First-principles data

DFT-r2SCAN predicts that intermetallic RaAl4 (I4/mmm, No. 139) has a Ra 6d contribution to N(E_F) in states per eV per Ra atom of 0.19 and an Al 3p contribution to N(E_F) in states per eV per Al atom of 0.18. DFT-r2SCAN gives LuTaS4 (lutetium tantalum sulfide) (P2/c, No. 13) a mass per unit volume of 6.317 g/cm³, an average distance from each atom to its closest neighbor of 2.434 angstrom, a cell length a of 6.166 angstrom, a b-axis length of 6.597 angstrom, a c lattice constant of 6.417 angstrom and a lattice parameter β (conventional cell) of 102.8 deg. DFT-r2SCAN gives the (101) surface plane of BaCu2O2 (barium copper oxide) (I41/amd, No. 141) (a half-occupied layer of Cu termination above BaO) a theoretical surface gap of 1.45 eV. Boltzmann equation in r2SCAN gives monazite-type BiPO4 a wave-like tunneling fraction of the lattice thermal conductivity at 300 K from the Boltzmann transport equation with r2SCAN of 29.31 %, a ratio of maximum to minimum directional lattice thermal conductivity at 300 K from the Boltzmann transport equation with the r2SCAN functional of 1.41, a smallest principal value of the lattice thermal conductivity tensor at 300 K from the Boltzmann transport equation with r²SCAN of 1.24 W/(m K), a mean relative phonon linewidth at 300 K (r2SCAN) of 4.4 % and a r²SCAN-calculated mean κ_ph at 300 K of 1.45 W/(m K). DFT-PBEsol gives IrAlO4 (Cmmm) a minimum optical phonon frequency ω_min at the Γ point (imaginary modes negative) of 165.5 cm⁻¹, a λ_e-ph of 0.131 and an electron mean free path (EMFP) at 300 K of 12.23 nm. DFT-r2SCAN predicts that TmFe2Ge2 (I4/mmm) has a Tm 5d contribution to N(E_F) in states per eV per Tm atom of 0.34, a Fe 3d contribution to N(E_F) in states per eV per Fe atom of 0.40, a Ge 4s contribution to N(E_F) in states per eV per Ge atom of 0.016 and a Ge 4p contribution to N(E_F) in states per eV per Ge atom of 0.15. DFT-r2SCAN predicts that intermetallic Ag2Zn3 (C2/m, No. 12) has a second-order elastic constant C46 of 2.5 GPa. r2SCAN+rVV10 predicts that Cu3Sn(100) on top of CaCd2Sb2(0001) has a minimum distance across the interface d_min of 2.69 angstrom and an interface dipole barrier of 0.62 eV. DFT (LDA) predicts that intermetallic AgCu2Al (Ama2, No. 40) (with the lattice vectors of AgCu2Sn) has a near-Fermi-level density of states (DOS, window half-width ≈ 0.2 eV) of 0.365 states/eV per atom. DFT-r2SCAN predicts that In5S5Cl (P21/m, No. 11) has a theoretical minimum direct energy gap of 1.61 eV. r2SCAN+rVV10 gives NaTl2NpCl6 (sodium thallium neptunium chloride) (C2/m, No. 12) an electron density-of-states effective mass of 6.4 m0, a CB effective density of states at 300 K of 4e+20 cm⁻³, an energy of the next same-spin conduction band above the lowest conduction band of 0.00 eV, a hole DOS mass m_dh of 16 m0, an effective DOS N_v (T = 300 K) of 1.6e+21 cm⁻³ and a separation of the two highest valence bands in the VBM spin channel of 0.12 eV. DFT-HSE06 predicts that MgPb3S4 (magnesium lead sulfide) (C2/m, No. 12) has a theoretical smallest direct gap of 1.879 eV and a direction-averaged hole mass m_h (harmonic mean) of 0.234 m0. r2SCAN+rVV10 shifted to the HSE06 gap gives SrAl4Te7 (Pmn21) a theoretical absorption edge offset above E_g of 0.40 eV, a photon energy at which the direct absorption coefficient reaches 10 μm⁻¹ of 3.26 eV, a direct optical absorption coefficient α at λ = 589 nm of 0.00 per μm and an ideal PCE at 0.5 μm absorber thickness (direct transitions only) of 7.9 %. DFT-HSE06 predicts that Ca2Pd4SnGeSi2 (P4mm, No. 99) (1/1 superlattice) has a cell volume per atom of 19.0 A^3/atom. DFT-HSE06 predicts that In4GaP4Bi (Imm2, No. 44) has a minimum optical phonon frequency ω_min at the Γ point (imaginary modes negative) of 26.17 cm⁻¹. DFT-r2SCAN gives BaBe(AsO4)F (Cc) a principal component of the electric field gradient at the barium site of 9.91 ×10²¹ V/m², an electric field gradient asymmetry η at the barium nucleus of 0.60, a magnitude of C_Q(Ba) of 56.6 MHz, a highest zero-field quadrupole resonance frequency of the Ba nuclei of 29.9 MHz, a principal component of the electric field gradient at the beryllium site of 0.045 ×10²¹ V/m² and an electric field gradient asymmetry η at the beryllium nucleus of 0.38. DFT-r2SCAN gives intermetallic Y2CoAl (P4/mmm, No. 123) an unscreened free-carrier plasma energy ħω_p of 3.33 eV, a lowest unscreened intraband plasma energy over electric-field directions of 1.56 eV, an energy of the lowest-lying plasmon of 13.01 eV, a solar absorptivity of the opaque material of 48 %, a daylight transmission at 10 nm thickness of 23 % and a hyperbolic bandwidth of 0.09 eV. r2SCAN+U gives Na2Ni(SeO4)2·2H2O (P-1) an E_form of -1.26 eV/atom. DFT-r2SCAN predicts that Li4Al3Ge3O12Br sodalite (T/K = 300) has a 50% thermal conductivity accumulation frequency of 38 cm⁻¹ and a 90% thermal conductivity accumulation frequency of 116 cm⁻¹. r2SCAN+U predicts that popovite (Cu5O2(AsO4)2) (window: 400 650) has a wavenumber of the most intense infrared band in the 400–650 cm⁻¹ region of 487 cm⁻¹, an integrated intensity of the strongest infrared band in the 400–650 cm⁻¹ region of 1019 km/mol per formula unit, a summed intensity of all IR-active modes within 400–650 cm⁻¹ per unit volume of 16.83 km/mol per Å³, a strongest IR line intensity at 400–650 cm⁻¹ normalized to the sum over the entire spectrum of 12 % and a highest Γ-point phonon frequency without LO–TO splitting of 907 cm⁻¹. r2SCAN+U gives CaV4O10 (calcium vanadium oxide) (Pmm2, No. 25) a principal component of the electric field gradient at the calcium site of -3.17 ×10²¹ V/m², an electric field gradient asymmetry η at the calcium nucleus of 0.03, a magnitude of C_Q(Ca) of 3.13 MHz and a highest zero-field quadrupole resonance frequency of the Ca nuclei of 0.670 MHz. r2SCAN+rVV10 with HSE06 band edges gives Sr vacancy in rock-salt SrS (Fm-3m) a ZPL of the conduction-band-to-defect transition (initial charge state -1) of 2.31 eV, a relaxation energy for electron capture in charge state -1 of 0.51 eV, a ⟨ħω⟩ (e⁻ capture, initial q = -1) of 24 meV, a lower limit on the Huang–Rhys factor for electron capture by a center of charge -1 of 21.4, a classical barrier for nonradiative electron capture in the -1 charge state of 1.58 eV and a PL peak position for radiative electron capture by the -1 charge state of 1.80 eV. DFT-PBEsol predicts that ordered YTe0.5Se0.5 (P4mm, No. 99) has a near-Fermi-level density of states (DOS, window half-width ≈ 0.4 eV) of 0.511 states/eV per atom. DFT-r2SCAN gives LiH2C5O4 (P-1, No. 2) an electron effective mass m_e* at 13° to [1−10] of 4.7 m0, an electron effective mass m_e* at 20° to [11−1] of 7.2 m0 and an electron effective mass m_e* at 17° to [111] of 36 m0. r2SCAN+rVV10 predicts that In5Cl9 (R-3c) has a hull distance of 19 meV atom⁻¹, an atomization energy per atom of 3.05 eV/atom and a mass per unit volume of 3.96 g/cm³. DD-r2SCANH with spin-orbit coupling predicts that As2S3 (Pna21, No. 33) has a theoretical bandgap energy of 3.01 eV. Measurements on As2S3 (monoclinic alpha (orpiment), P21/c) find a band gap of 2.7 eV (optical absorption). DFT-r2SCAN predicts that PbZrO3 (lead zirconium oxide) (Pba2, No. 32) has an E_form of -2.71 eV/atom. DFT-PBEsol gives ordered AlP0.25As0.75 (Amm2, No. 38) (with the lattice vectors of Ga4PAs3) a Debye temperature (elastic) of 409.2 K. r2SCAN+rVV10 predicts that amorphous aluminum lanthanum oxide (La/(Al+La) = 0.32) (remark: a learned potential made the glass) has a dens. of 4.37 g/cm³. MACE-MPA-0 (machine-learned potential) gives intermetallic Hf2Sn (I4/mmm, No. 139) (with the lattice vectors of Ti2Sn) a minimum optical phonon frequency ω_min at the Γ point (imaginary modes negative) of 149.7 cm⁻¹. DFT-PBEsol gives YSc2Al2N5 (yttrium scandium aluminum nitride) (R3m, No. 160) ((0001) in-plane biaxial strain of -1%) an E_strain of 3.475 meV atom⁻¹ and a mean in-plane stress (negative in compression) of -5.107 GPa. DFT-r2SCAN predicts that LuAl3C3 (P63/mmc) (remark: has imaginary modes) has a maximum imaginary frequency in the phonon spectrum (given as negative) of -89 cm⁻¹ and a high-frequency edge of the phonon DOS of 847 cm⁻¹.